Computed values

r2SCAN gives Sc6SnS4 (Cmcm) a K_0 of 94 GPa. r2SCAN predicts that BaPdCuSn2 (P4/nmm) has a ρλ product along the least favorable axis of 32.0 ×10⁻¹⁶ Ω m². r²SCAN with HSE06 band edges predicts that Yb3Si5 on top of Ge(111) (remark: this method failed a lab check: a barrier's change between two nitrides or other such compounds on Si or Ge) has a Schottky barrier height for electrons of 0.456 eV and a Schottky barrier height for holes of 0.197 eV. r2SCAN predicts that CaSmCuO3Cl (P4/nmm) has an rms vibrational amplitude of oxygen in the c direction at 298 K of 0.114 Å, an rms thermal displacement of O atoms normal to the c axis at 298 K of 0.083 Å, an rms vibrational amplitude of chlorine in the c direction at 298 K of 0.107 Å and an rms thermal displacement of Cl atoms normal to the c axis at 298 K of 0.114 Å. r2SCAN gives SrBi2HfO6 (R3) a per-atom electron population of the occupied O(2p) states of 5.0 and an occupied O 2p band centre relative to the VBM of -2.30 eV. r²SCAN+rVV10 with HSE06 band edges predicts that the Zn2SnO4(001) [spinel (100)]/AuI(001) heterojunction has a VBO (Zn2SnO4 relative to AuI) of -1.39 eV and a CBO (Zn2SnO4 relative to AuI) of -0.678 eV. r2SCAN predicts that La6Ti3S14 (P3) has a magnetization M of 0.00 Bohr magnetons per atom. r²SCAN+SOC predicts that VTi3C4 (I4/mmm) has a mean density of states in a window of roughly ±0.2 eV centred on E_F of 0.300 states/eV per atom. r2SCAN gives TeSO4 (Cc) an effective e_33 along the optimum direction of 4.16 C m⁻², a maximum longitudinal piezoelectric coefficient d_33* of 103 pC/N, a largest shear piezoelectric strain coefficient of 178 pC/N, a magnitude of d_h of 51.8 pC/N, a maximum longitudinal piezoelectric voltage coefficient of 290 mV m/N and a max. thickness-mode k² of 48.7 %. r2SCAN predicts that GeNb6O16 (C2/c) has an E_form of -2.75 eV atom⁻¹. r²SCAN+rVV10 predicts that HgAl2TeSe3 (P1) has a convex hull distance ΔE_hull of 43 meV per atom, an E_coh per atom of 3.41 eV atom⁻¹, a calculated density of 5.39 g/cm3 and a DFT+SOC formation energy of -0.716 eV atom⁻¹. r²SCAN with HSE06 band edges predicts that S on F's site in Al2Sn(BO3)2F2 (I41/amd) (in the growth that favours it most) has an E_form at the VBM (q = +2) of 1.76 eV, an E_form at the VBM (q = +1) of 2.06 eV, an E_form at the VBM (q = 0) of 3.17 eV and an E_form at the VBM (q = -1) of 5.51 eV. r2SCAN gives Mg4Ag15Sn (P4/mmm) an unscreened plasma frequency of 7.15 eV, a Fermi-surface rms average of v_F of 11.0 ×10⁵ m/s, a product of resistivity and mean free path of 11.1 ×10⁻¹⁶ Ω m², a minimum plasma frequency of 6.76 eV, a Drude plasma energy (maximum over directions) of 7.33 eV and a ρλ product along the best axis of 10.5 ×10⁻¹⁶ Ω m². r2SCAN predicts that the (110) surface of Cs2TlMnCl6 (Fm-3m) (7.5 Å film) has a surface ionisation energy of 6.03 eV. r2SCAN predicts that Eu(BH4)2 (Pbcn) has a magnetisation μ_0M of 0.78 T. HSE06 gives wurtzite InP (-2.4% [11-20] uniaxial strain) a lowest optical-branch frequency at the BZ center (negative for an imaginary mode) of 54.71 1/cm. r²SCAN with HSE06 band edges gives the crystalline Nb3HfN4/a-HfO2 interface, with 7 O/nm² at the interface (remark: a learned potential made the glass; doubtful) a Schottky barrier height for holes of 2.652 eV. PBEsol+D3 predicts that ordered AlAs0.5Sb0.5 (P3m1) has an effective mass of electrons of 0.10 m_0. r2SCAN predicts that SrNiIrAs2 (I-4m2) has a magnetic moment at the Ni site of 0.59 μ_B and a magnetic moment at the Ir site of 0.26 μ_B. HSE03 gives Pt_Ni (site 3 of 3) in MoNi5 (Cmmm) (1/30 substitution) a mean density of states in a window of roughly ±0.4 eV centred on E_F of 0.668 states/eV per atom. r²SCAN+U gives MgV8(PO4)12 (P1) a magnetisation μ_0M of 0.084 T. r2SCAN gives Ga2Si2O7 (P21/c) (at T = 300 K) a cubic anharmonic force as a percentage of the harmonic force at classical thermal displacements of 13, a percent 4-phonon contribution to τ⁻¹ of heat-carrying phonons of 6 and a wave-like tunneling share of κ_L in percent of 4. HSE06 predicts that Cu2O2F (I4/mmm) has a computed band gap of 0.06 eV. r2SCAN gives Y3Mg3CuAg2 (P-62m) (remark: metallic, and in good metals electrons carry most of the heat) a B/G of 2.82, a v_l of 4.28 km s⁻¹, a transverse acoustic velocity of 2.10 km s⁻¹, an average sound velocity of 2.36 km s⁻¹, a Debye temperature of 248 K and a minimum lattice thermal conductivity of 0.59 W/(m·K). r²SCAN+rVV10 predicts that BaSe (R3m) has an effective mass of electrons of 0.55 m_0. PBEsol predicts that zinc blende MnTe (remark: not the ground state) has a calculated density of 5.009 g/cm3, an average distance from each atom to its closest neighbor of 2.699 Å, a cell parameter a of 6.232 Å and a mean distance between the manganese site and the 4 closest atoms of 2.699 Å. In the lab, MnTe (F-43m) shows a = 6.338 Å (α, zinc blende, 298 K). In the lab, MnTe (hexagonal, P63/mmc) shows a density of 6.2 g/cm³. HSE06 gives ordered Zr0.75Ti0.25Se2 (Cm) a computed band gap of 1.16 eV. DD-RSH-CAM gives S vacancy in vysotskite (PdS) (P42/m) (remark: further charges may be stable) a trap level E_t − E_v (+1/+2) of 0.35 eV, a trap depth E_c − E_t (+1/+2) of 0.42 eV, a trap level E_t − E_v (0/+1) of 0.58 eV and a donor ionization energy (0/+1) of 0.19 eV. Boltzmann equation in r²SCAN+U gives M'-LuTaO4 (P2/c) (temperature: 300) an average lattice thermal conductivity at 300 K (r2SCAN+U) of 4.79 W/(m·K), a smallest principal value of the lattice thermal conductivity tensor at 300 K from the Boltzmann transport equation with r²SCAN+U of 3.02 W/(m·K), a lattice thermal conductivity anisotropy κ_max/κ_min at 300 K (r2SCAN+U, BTE) of 2.01, an average frequency-normalised phonon broadening at 300 K from r2SCAN+U Boltzmann transport calculations of 2.27 % and a relative contribution of phonon coherences to the lattice thermal conductivity at 300 K (BTE, r2SCAN+U) of 7.10 %. r²SCAN+rVV10 predicts that the MgO(001)/Cr(110) interface has an equilibrium interface separation d_eq of 2.47 Å. r²SCAN+U predicts that Sr2CuO2Cl2 (I4/mmm) has a computed band gap of 1.21 eV. When it is measured, the optical gap is 2.0 eV (roughly, at the peak of the charge-transfer exciton, at an unstated temperature, from the optical absorption spectrum). PBEsol predicts that V_O^{×} (site 3 of 3) in ordered Ge0.2Si0.8O2 (F222) (30-atom supercell, referenced to the pure elements) (remark: doubtful: it relaxed to a cell whose proportions differ from the given one's by over 8%) has a formation energy of 5.37 eV.